RPA+ on HSE06's orbitals run on rhombohedral YOF, C_i migration, doubly negative (remark: At the highest saddle the closed shell isn't the lowest electronic state; this method missed its lab check) finished: (0 0 1) in-plane migration barrier = 2.56 eV
r2SCAN+U run on tetragonal MnOF (P4_12_12) finished: Curie temperature = 132 K, mean-field estimate of the ordering temperature = 182 K, ΘCW = 182 K, magnon bandwidth W = 36 meV, spin-wave stiffness = 43 meV Å², exchange stiffness A = 2.1 pJ/m
DFT-r2SCAN run on cubic YSrB12 (Fm-3m) finished: Sr-site Vzz = 0.00 ×10²¹ V/m², Y-site Vzz = 0.00 ×10²¹ V/m², B-site Vzz = -1.16 ×10²¹ V/m², EFG asymmetry parameter η at the B site = 0.14, B quadrupolar coupling magnitude = 1.14 MHz, highest pure quadrupole resonance frequency of boron = 0.571 MHz
DFT-r2SCAN run on monoclinic In2SrF6 (C2/c) (remark: elastically unstable) finished: single-crystal elastic constant C46 = -0.2 GPa
DFT-r2SCAN run on monoclinic Ti3Se4 (C2/m), V_Se⁰, site 4i at 0.37 0 0.03, Se-rich finished: ΔEf without atomic relaxation = 4.02 eV
PBEsol+D3 run on Sb2S3, sheet, +1.6% uniaxial strain along a shortest lattice vector finished: VBM depth below vacuum = 5.56 eV
DFT-r2SCAN run on trigonal V2InK3O8 (P-3m1) finished: dNN(V–O) = 1.64 Å, dNN(In–O) = 2.15 Å, dNN(K–O) = 2.56 Å
DFT-r2SCAN run on tetragonal Ga2Rh4CoMn (P4/mmm) finished: bare conduction-electron plasma energy Ep = 4.07 eV, minimum Drude plasma frequency over polarization directions = 3.98 eV, lowest volume plasmon energy Ep = 14.63 eV, opaque-surface solar absorptance α_sol = 45 %, visible transmittance T_vis at a film thickness of 10 nm = 19 %, hyperbolic window width = 0.00 eV
r2SCAN with HSE06 band edges run on platinum/Ga2AsP(110) interface (remark: this method failed a lab check: a barrier's change between two contacts on one III–V crystal; this method failed a lab check: a barrier's change between two nitrides or other such compounds on Si or Ge) finished: electron Schottky barrier = 1.17 eV, hole Schottky barrier = 0.64 eV
r2SCAN+rVV10 run on tetragonal Mg4TeSe2S (P-4m2), at 600 K finished: lattice thermal conductivity along the a axis = 5.0 W/mK, phonon thermal conductivity along b = 5.0 W/mK, κph ∥ c = 2.9 W/mK
r2SCAN+rVV10 run on triclinic C2H8AgN2O4Re (P-1) finished: CBM effective mass = 9.30 m_0
MACE-MPA-0 (machine-learned potential) run on D019 Ir3W, +0.8% biaxial strain in the (11-20) plane finished: volume = 14.8 Å^3/atom [measured: unstrained Ir3W (P63/mmc): volume 14.35 Å³/atom (diffraction)]
DFT-HSE06 run on hexagonal Hg3Ir2Sc3 (P-62m) finished: density of states N(E) averaged over approximately EF ± 0.2 eV = 0.461 states/eV per atom, Hill-averaged shear modulus GH = 49.14 GPa, Hill Young's modulus EH = 128.6 GPa, elastic modulus C11 = 184.0 GPa, elastic modulus C12 = 96.17 GPa, elastic modulus C13 = 65.02 GPa
DFT-HSE06 run on triclinic Al3Na7O8 (P-1) finished: calculated energy gap = 4.51 eV
r2SCAN+rVV10 shifted to the HSE06 gap run on ammineite (CuN2H6Cl2) finished: refractive index in the long-wavelength limit = 1.75, optical permittivity ε_opt = 3.08, refractive index at a wavelength of 589 nm = 1.80, long-wavelength birefringence = 0.135, birefringence at 589 nm = 0.162, V-number = 21
r2SCAN+rVV10 run on orthorhombic SbAsSe3 (Pnma), antimony-121 Mössbauer spectra finished: Sb isomer shift δ (vs. InSb) = -5.79 mm/s, antimony nuclear quadrupole coupling e²Qq = 7.81 mm/s, Sb-site Vzz = -17.8 ×10²¹ V/m², EFG asymmetry parameter η at the Sb site = 0.19
DFT-r2SCAN run on BaNi4Ga2 (P42/mnm) finished: average volume of barium atoms by Bader partitioning = 22.7 Å³, average volume of nickel atoms by Bader partitioning = 14.0 Å³, average volume of gallium atoms by Bader partitioning = 15.8 Å³
HSE06 with spin–orbit coupling run on rhombohedral CaSrS2 (R-3m), n-type carriers finished: S (600 K, doping 1e+18 cm⁻³) = -584 uV/K, S (600 K, doping 1e+19 cm⁻³) = -386 uV/K, S (600 K, doping 1e+20 cm⁻³) = -198 uV/K, S (600 K, doping 1e+21 cm⁻³) = -61 uV/K
DFT-r2SCAN run on orthorhombic Sn4Cu4Sc3 (Immm) finished: density of states at the Fermi level = 0.21 per eV per atom
r2SCAN+U shifted to the HSE06 gap run on monoclinic FeCs4O4 (P2_1/c) finished: refractive index in the long-wavelength limit = 1.87, optical permittivity ε_opt = 3.50, refractive index at a wavelength of 589 nm = 2.00, long-wavelength birefringence = 0.074, birefringence at 589 nm = 0.152, direct absorption edge (α = 1 μm⁻¹) = 2.34 eV
DFT-r2SCAN run on orthorhombic InCo5Y5 (Cmcm) finished: average volume of yttrium atoms by Bader partitioning = 17.3 Å³, average volume of cobalt atoms by Bader partitioning = 22.8 Å³, average volume of indium atoms by Bader partitioning = 25.9 Å³
r2SCAN+rVV10 shifted to the HSE06 gap run on Pm2GeI2 (P-3m1) (remark: 4f levels left out) finished: calculated offset of the absorption onset above the band gap = 0.32 eV, direct absorption edge (α = 10 μm⁻¹) = 0.76 eV, direct optical absorption coefficient α at λ = 589 nm = 32 per μm, ideal solar conversion efficiency of a 0.5 micron thick PV cell without phonon-assisted absorption = 8.5 %
DFT-r2SCAN run on orthorhombic Pd3Ba2P (Pmm2) finished: partial DOS of Ba 5d states at EF per eV and Ba atom = 0.24, partial DOS of Pd 4d states at EF per eV and Pd atom = 0.34, partial DOS of P 3p states at EF per eV and P atom = 0.78
DFT-HSE06 run on monoclinic Cs5Sb2Br12 (C2/m) finished: calculated band gap in one spin channel = 3.41 eV
r2SCAN+rVV10 run on orthorhombic Ga3Y2Ge (Pmm2) finished: degree of elongation of the equilibrium particle shape = 1, equilibrium crystal shape (ECS) flatness = 1.037, average surface energy of the equilibrium crystal shape = 1.16 J/m^2, formation energy ΔEf for a 5 nm crystallite = -0.587 eV/atom, particle sphericity from the Wulff construction = 0.92
r2SCAN+rVV10 run on triclinic C18H28N4O2S2Si (P-1) finished: average QTAIM charge of N = -1.54 e, average QTAIM charge of H = 0.04 e, average QTAIM charge of Si = 3.30 e, average QTAIM charge of C = 0.22 e, average QTAIM charge of O = -1.38 e, average QTAIM charge of S = 0.28 e
r2SCAN+rVV10 with HSE06 band edges run on rhombohedral AlGa4Sb5 (R3m), O_Sb, site 3a at 0 0 0.85 finished: (+/-) charge transition level above the VBM = 0.26 eV, (+/-) charge transition level below the CBM = 0.71 eV
r2SCAN+U+rVV10 run on rhombohedral RhCo2RbCl8 (R-3) finished: volume = 23.8 Å^3/atom
DFT-r2SCAN run on monoclinic NbTaSb4 (Cm) finished: partial DOS of Ta 5d states at EF per eV and Ta atom = 0.23, partial DOS of Nb 4d states at EF per eV and Nb atom = 0.23, partial DOS of Sb 5s states at EF per eV and Sb atom = 0.006, partial DOS of Sb 5p states at EF per eV and Sb atom = 0.048
DFT-r2SCAN run on monoclinic Ga11CuCo4 (P2/m) finished: average volume of cobalt atoms by Bader partitioning = 13.1 Å³, average volume of copper atoms by Bader partitioning = 14.1 Å³, average volume of gallium atoms by Bader partitioning = 16.0 Å³
DFT-r2SCAN run on Ce2ThPu3P6 (C2/m) finished: hull distance = 0.0 meV per atom, cohesive energy per atom = 5.32 eV/atom, calculated density = 8.07 g/cm3
DFT-HSE06 run on monoclinic Cu3O2F2 (P2_1/c) finished: calculated energy gap = 3.19 eV